DFT results

- VMo<sub>3</sub>N<sub>4</sub> (P6<sub>3</sub>mc): DFT-r2SCAN shear modulus μ 187 GPa, modulus of elasticity in tension 467 GPa
- C16 Zr<sub>2</sub>Ni: DFT-r2SCAN shear modulus μ 18 GPa, modulus of elasticity in tension 52 GPa [experimental value: Zr2Ni (I4/mcm): Young's modulus = 76.82 GPa (polycrystal, film, nanoindentation)]
- Tm<sub>3</sub>Ni<sub>6</sub>Al<sub>2</sub> (Im-3m): DFT-r2SCAN shear modulus μ 62.6 GPa, modulus of elasticity in tension 159 GPa, Poisson's ratio 0.27, volumetric mass density 8.98 g/cm^3, K 116 GPa, universal anisotropy factor A<sub>U</sub> 0.40
- Pt<sub>5</sub>SbTe<sub>2</sub> (I4/mmm): r2SCAN+D4 shear modulus μ 19 GPa, modulus of elasticity in tension 52 GPa
- Cr<sub>3</sub>Al<sub>4</sub> (I4/mmm): DFT-r2SCAN shear modulus μ 91.0 GPa, modulus of elasticity in tension 215 GPa, Poisson's ratio 0.18, volumetric mass density 4.53 g/cm^3, K 111 GPa, universal anisotropy factor A<sub>U</sub> 1.3
- La<sub>4</sub>YMg<sub>3</sub> (P4/mmm): DFT-r2SCAN shear modulus μ 20.6 GPa, modulus of elasticity in tension 51.2 GPa, Poisson's ratio 0.24, volumetric mass density 4.54 g/cm^3, K 33.2 GPa, universal anisotropy factor A<sub>U</sub> 2.2
- ScHf<sub>2</sub>Zr<sub>7</sub> (Immm): DFT-r2SCAN shear modulus μ 44.3 GPa, modulus of elasticity in tension 115 GPa, Poisson's ratio 0.29, volumetric mass density 7.47 g/cm^3, K 91.8 GPa, universal anisotropy factor A<sub>U</sub> 0.58
- L12 Ni<sub>3</sub>Pd: DFT-r2SCAN shear modulus μ 88.2 GPa, modulus of elasticity in tension 231 GPa, Poisson's ratio 0.31, volumetric mass density 9.99 g/cm^3, K 206 GPa, universal anisotropy factor A<sub>U</sub> 0.46